Calculated properties

Pt3Sb2S2 (space group I213, no. 199) by r2SCAN → reflectance (450 nm) 42 %, reflectance (550 nm) 50 %, reflectance (633 nm) 53 %, reflectance (650 nm) 54 %
Y2TeSe2 (space group Immm, no. 71), Va(Se) by r2SCAN+rVV10 with HSE06 band edges (remark: further charges may be stable) → transition level above valence band (+2/+1) 1.25 eV, transition level below conduction band (+2/+1) 0.89 eV, transition level above valence band (+1/0) 1.82 eV, transition level below conduction band (+1/0) 0.31 eV
Fe2W Laves phase, (10-11) slab, W-terminated, with WFe beneath by r2SCAN → work function 4.40 eV
Ti5CoZn4 (space group P4/mmm) by r2SCAN + spin-orbit coupling → magnetic anisotropy energy -0.046 meV per magnetic atom, spin magnetisation 0.12 T
ordered GeAs0.25P0.75 (space group I4mm, no. 107), under 6 GPa by vdW-DF3-opt1 → density of states within about 0.2 eV of the Fermi level 0.216 states/eV per atom
RuMn2 (space group P63/mmc, no. 194) by r2SCAN → energy of formation 0.08 eV per atom
ordered In0.75Ga0.25Se (space group Pm, no. 6) by r2SCAN+D3(BJ) → mean spacing of the layers 8.320 Å
Sn9Y2Sr (space group P4/mmm, no. 123) by r2SCAN → unscreened plasma energy of free electrons 6.29 eV, lowest plasmon 13.51 eV, plasmonic quality −ε1/ε2 at 633 nm 1.1, sunlight absorbed by an opaque piece 22 %, daylight through a 10 nm film 18 %, width of hyperbolic range 0.00 eV
Sn2CdPbSb4 (space group I-4, no. 82), (001) plane strained biaxially by +1.6% by PET-OMat-S (machine-learned potential) → lowest optical phonon at the zone centre (negative if imaginary) 19.44 cm⁻¹
In4Se3 (space group Pnnm, no. 58) by r2SCAN0 → Debye temperature 185 K [observed: Debye temperature 198 K (from elastic constants, ultrasonic pulse-echo)]
SrNiIrO6 (space group P-31c) by r2SCAN+U → shear modulus 49 GPa, Young's modulus 127 GPa
LaKGeS4 (space group P21, no. 4), n-type carriers by r2SCAN + spin-orbit coupling → Seebeck coefficient at 300 K (doping 1e+18 per cm³) -574 μV/K, Seebeck coefficient at 300 K (doping 1e+19 per cm³) -377 μV/K, Seebeck coefficient at 300 K (doping 1e+20 per cm³) -190 μV/K, Seebeck coefficient at 300 K (doping 1e+21 per cm³) -54 μV/K
Fe2Se3S (space group Pm) by r2SCAN → rms displacement along one axis at 0 K (Fe) 0.036 Å, rms displacement along one axis at 0 K (Se) 0.034 Å, rms displacement along one axis at 0 K (S) 0.043 Å
AlCr2ZrC2 (space group P63/mmc, no. 194) by r2SCAN → elastic constant C13 75.72 GPa, elastic constant C33 271.0 GPa, elastic constant C44 96.51 GPa, largest spin moment on one atom 1.967 μB, Poisson's ratio (Hill average) 0.225, longitudinal speed of sound in a polycrystal 7.276 km/s
Al3Ir4Hf (space group P4/mmm, no. 123) by r2SCAN (remark: metallic, and in good metals electrons carry most of the heat) → electronic thermal conductivity by Wiedemann Franz at 300 K (PBEsol) 83 W/(m K), bulk over shear modulus 2.10, longitudinal sound speed 5.18 km/s, transverse sound speed 2.80 km/s, mean sound speed 3.12 km/s, Debye temperature 381 K, minimum lattice thermal conductivity 1.0 W/(m K)
Zn2Ag9Sr (space group I41/amd, no. 141) by r2SCAN → colour CIELAB (L*) 95, colour CIELAB (a*) 0.00, colour CIELAB (b*) 3, colour CIELAB (C*) 3
Ca4RuO6 (space group R-3c), (11-20) surface, ending in Ca2O2 over Ca by r2SCAN → moment within spheres of topmost atoms (Ru) 1.04 μB
CsCl-type FeTi by vdW-DF2 → elastic constant C33 344 GPa, elastic constant C44 68.3 GPa, elastic constant C66 68.3 GPa [observed: C44 74.9 GPa (B2 (CsCl type), ultrasonic resonance and velocity)]
PuCrSr2O6 (space group P-1, no. 2) by r2SCAN+U shifted to the HSE06 gap → refractive index at 589 nm (perpendicular to the ab plane) 2.20, refractive index at 589 nm (at 16° from a) 2.48, refractive index at 589 nm (at 16° from b) 2.49
SnP3O9 (space group P312, no. 149), valence-band holes by r2SCAN + spin-orbit coupling (remark: The holes are so heavy that they may hop rather than move in bands, which the calculation assumes) → Seebeck coefficient at 300 K (doping 1e+18 per cm³) 732 μV/K, Seebeck coefficient at 300 K (doping 1e+19 per cm³) 534 μV/K, Seebeck coefficient at 300 K (doping 1e+20 per cm³) 334 μV/K, Seebeck coefficient at 300 K (doping 1e+21 per cm³) 117 μV/K
Ga2Ru3Ge (space group Cmmm, no. 65) by r2SCAN → colour CIELAB (L*) 68, colour CIELAB (a*) -6, colour CIELAB (b*) -10, colour CIELAB (C*) 11
ZnTe (space group F-43m, no. 216), Zr(Zn) by HSE06 → zero phonon line (hole capture at charge 0) 1.43 eV, relaxation energy (hole capture at charge 0) 0.15 eV, mean phonon energy (hole capture at charge 0) 21 meV, lower bound on the Huang Rhys factor (hole capture at charge 0) 7.5, classical barrier to nonradiative capture (hole capture at charge 0) 2.65 eV, emission peak if radiative (hole capture at charge 0) 1.27 eV
amorphous Si56La27Al17 oxynitride with 30% N by r2SCAN (remark: a learned potential made the glass) → formation energy -2.594 eV/atom
orthorhombic MnGdO3 by rev-vdW-DF2 → volume 11.4 Å³ per atom [observed: volume 11.59 Å³/atom (diffraction)]